DFT results

- tetragonal LaB<sub>2</sub>C<sub>2</sub> (I4/mcm, tetragonal): r2SCAN meta-GGA (remark: metallic, and in good metals electrons carry most of the heat) electronic heat conductivity λ<sub>e</sub> at room temperature by the Wiedemann–Franz–Lorenz law 52 W m⁻¹ K⁻¹, bulk/shear modulus ratio 1.44, longitudinal wave speed c<sub>L</sub> 7.86 km/s, shear-wave speed c<sub>s</sub> 4.72 km/s, average acoustic velocity 5.22 km/s, characteristic Debye temperature Θ 686 K, minimum lattice thermal conductivity 1.9 W m⁻¹ K⁻¹
- monoclinic Cd<sub>2</sub>Hg<sub>2</sub>ZnSe<sub>5</sub> (Cm, monoclinic): AM05 calculated band gap E<sub>g</sub> 0.0 eV
- half-Heusler MgAuSn (F-43m, cubic): PBEsol + SOC ħω_p 6.3 eV, root-mean-square Fermi velocity 0.98 ×10⁶ m/s, N_↑(E<sub>F</sub>) + N_↓(E<sub>F</sub>) 0.34 per eV per atom, Eliashberg coupling constant λ 0.30, transport electron-phonon coupling constant 0.29, energy below which phonons contribute 50% of the transport coupling constant λ<sub>tr</sub> 14 meV
- monoclinic Li<sub>3</sub>SmDy<sub>2</sub>Se<sub>6</sub> (C2/m, monoclinic): r2SCAN meta-GGA minimum lithium–selenium bond distance d<sub>min</sub> 2.81 angstrom, minimum dysprosium–selenium bond distance d<sub>min</sub> 2.86 angstrom, minimum samarium–selenium bond distance d<sub>min</sub> 2.90 angstrom
- triclinic CaCu<sub>2</sub>(P<sub>2</sub>O<sub>7</sub>)<sub>2</sub> (P-1, triclinic): r2SCAN meta-GGA average partial charge on calcium by Bader partitioning 1.70 e, average partial charge on copper by Bader partitioning 1.42 e, average partial charge on phosphorus by Bader partitioning 3.87 e, average partial charge on oxygen by Bader partitioning -1.43 e
- Pb2Sn2S3Se (R-3m): r2SCAN meta-GGA lowest Γ-point phonon frequency excluding acoustic modes (imaginary reported as negative) -48.36 cm⁻¹
- monoclinic CaMg<sub>3</sub>Al<sub>2</sub> (C2/m, monoclinic): r2SCAN meta-GGA avg. Bader vol. (Ca) 15.5 Å³, avg. Bader vol. (Mg) 10.9 Å³, avg. Bader vol. (Al) 44.8 Å³
- cubic Ti<sub>4</sub>Ru<sub>7</sub>As<sub>6</sub> (Im-3m, cubic): r2SCAN meta-GGA volume per atom 15 Å^3/atom
- monoclinic Sr<sub>3</sub>LaV<sub>3</sub>O<sub>12</sub> (Cm, monoclinic): r2SCAN meta-GGA ΔE<sub>hull</sub> 33 meV atom⁻¹, cohesive energy 6.17 eV per atom, calculated density 4.58 g cm⁻³
- triclinic Co<sub>4</sub>FePtNi<sub>12</sub> (P-1, triclinic), +1% uniaxial strain parallel to [100]: r2SCAN meta-GGA magnetic moment per atom 1.1 μB per atom
- tetragonal CsRbOsO<sub>4</sub> (I-4, tetragonal): r²SCAN+rVV10 valence-band hole effective mass within the ab plane 15 m_e, hole effective mass along the c axis 29 m_e
- tetragonal Ge<sub>3</sub>O<sub>4</sub> (P4<sub>2</sub>/mbc, tetragonal): r²SCAN with HSE06 band edges p-type limit of E<sub>F</sub> − E<sub>V</sub> 0.34 eV, n-type Fermi-level limit below the conduction band edge 1.18 eV
- CoZn13 on 3C-SiC(110): r2SCAN meta-GGA interfacial energy σ 2.03 J m-2
- monoclinic EuYAl<sub>6</sub>(BO<sub>3</sub>)<sub>8</sub> (C2, monoclinic): r2SCAN meta-GGA energy separation to the next valence band of the same spin 0.00 eV, E<sub>VBM</sub> − E<sub>VBM</sub>(opposite spin) 0.04 eV
- hexagonal LiPrGe (P-62m, hexagonal): r2SCAN meta-GGA solar absorptivity of the opaque material 52 %, daylight transmission at 10 nm thickness 20 %, spectral width of the hyperbolic regime 0.00 eV, mean interband ε″ (800–2500 nm) 14
- tetragonal LaScO<sub>3</sub> (I4/mcm, tetragonal): r2SCAN meta-GGA unsigned quadrupole coupling constant (QCC) of Sc 13.0 MHz, highest Sc NQR frequency 2.79 MHz
- tetragonal ScNbGe (I4/mmm, tetragonal): r2SCAN meta-GGA (remark: metallic, and in good metals electrons carry most of the heat) bulk/shear modulus ratio 3.05, longitudinal wave speed c<sub>L</sub> 5.25 km/s, shear-wave speed c<sub>s</sub> 2.51 km/s, average acoustic velocity 2.82 km/s, characteristic Debye temperature Θ 316 K, minimum lattice thermal conductivity 0.81 W m⁻¹ K⁻¹
- orthorhombic BaYAuS<sub>3</sub> (Cmcm, orthorhombic): r²SCAN shifted to the HSE06 gap calculated E<sub>onset</sub> − E<sub>g</sub> 0.30 eV, photon energy at which the direct absorption coefficient reaches 10 μm⁻¹ 3.54 eV, direct absorption coefficient at 589 nm 0.00 per μm, limiting efficiency of a 0.5-micrometre-thick solar cell based on the direct absorption spectrum 6.5 %
- hexagonal Pt<sub>6</sub>Ge<sub>2</sub>Si (P-62m, hexagonal): WC average DOS within approximately ±0.2 eV of the Fermi level 0.216 states/eV per atom
- rhombohedral Ga<sub>3</sub>Al<sub>2</sub>AsSb<sub>4</sub> (R3m, rhombohedral), -0.8% uniaxial strain parallel to [0001]: PET-MAD-S 1.6 (machine-learned potential) (remark: without LO-TO splitting) highest phonon wavenumber at q = 0 (without LO–TO splitting) 330 cm⁻¹
- rhombohedral ordered GeSe<sub>0.5</sub>S<sub>0.5</sub> (R3m, rhombohedral): HSE06 hybrid DFT calculated band gap E<sub>g</sub> 0.7 eV; vs lab value: GeSe0.5S0.5 (alloy, Pnma): band gap 1.38 eV (polarised absorption and photoreflectance)
- K2Zn3SnP4 (Cm): r²SCAN shifted to the HSE06 gap refractive index at 589 nm normal to the bc plane 2.92, b-axis refractive index at 589 nm 3.13, refractive index along the c axis at 589 nm 3.28
- orthorhombic Co(H<sub>2</sub>PO<sub>2</sub>)Cl·H<sub>2</sub>O (Pbca, orthorhombic): r²SCAN+U+rVV10 in-plane m<sub>e</sub>* 49 m_e, DOS effective mass m<sub>d</sub>* of the conduction band 27 m_e, effective density of states at the conduction band edge at room temperature 3.5e+21 cm⁻³, ΔE to next CB (same spin) 0.00 eV, hole eff. mass 9.0 m_e, m<sub>h</sub>* (∥ layers) 6.9 m_e
- monoclinic Cu<sub>2</sub>SnSe<sub>2</sub>S (Cc, monoclinic), temperature: 300: r2SCAN meta-GGA proportion of heat-carrying phonon scattering due to four-phonon interactions in an r2SCAN BTE calculation at room temperature 17.7 %, phonon MFP at 50% of cumulative κ<sub>L</sub> at room temperature from the Boltzmann transport equation with r2SCAN 247.4 nm
- cubic Rb<sub>2</sub>SeCl<sub>6</sub> (Fm-3m, cubic): TM calculated band gap E<sub>g</sub> 2.4 eV
- hexagonal Co<sub>6</sub>BSiGe (P-6, hexagonal), FM ordering: mBEEF (remark: doubtful: it includes the strain energy of another functional's geometry) heat of formation -0.2 eV per atom
- bromellite (BeO), S<sub>O</sub> defect: r²SCAN with HSE06 band edges (remark: further charges may be stable) (3+/2+) level relative to the valence band maximum 0.62 eV, (3+/2+) level's depth below the conduction band minimum 8.95 eV, (2+/+) level relative to the valence band maximum 1.38 eV, (2+/+) level's depth below the conduction band minimum 8.19 eV, (+/0) level relative to the valence band maximum 1.79 eV, (+/0) level's depth below the conduction band minimum 7.79 eV
- Al5PAs2Sb2 (Imm2): PET-OMat-S (machine-learned potential) volume per atom 25 Å^3/atom
- monoclinic Rb<sub>3</sub>CmP<sub>2</sub>S<sub>8</sub> (P2<sub>1</sub>, monoclinic): r²SCAN+rVV10 average partial charge on rubidium by Bader partitioning 0.84 e, mean net atomic charge of curium from Bader analysis 1.89 e, average partial charge on phosphorus by Bader partitioning 1.63 e, average partial charge on sulfur by Bader partitioning -0.96 e
- tetragonal Zn<sub>3</sub>P<sub>2</sub>S<sub>8</sub> (P-4n2, tetragonal): DFT (PBEsol) heat of formation -0.5 eV per atom
- cubic Mg<sub>3</sub>GeO (Pm-3m, cubic): MACE-MPA-0 (machine-learned potential) (remark: without LO-TO splitting) highest phonon wavenumber at q = 0 (without LO–TO splitting) 399 cm⁻¹
- cubic LaTa<sub>4</sub>O<sub>12</sub> (Im-3m, cubic): vdW-DF-C09 average DOS within approximately ±0.4 eV of the Fermi level 0.365 states/eV per atom